HSE06 predicts that NaVO$_2$ (No. 12) has a max. abs. magnetic moment per V atom (within atomic spheres) of 1.53 μB. When it is measured, the ordered moment is 0.98 μB (powder, for V).
HSE06 predicts that MgCoCm$_2$O$_6$ (No. 14) has a magnitude of the largest Cm magnetic moment within an atomic sphere of 6.43 μB and a max. abs. magnetic moment per Co atom (within atomic spheres) of 1.02 μB.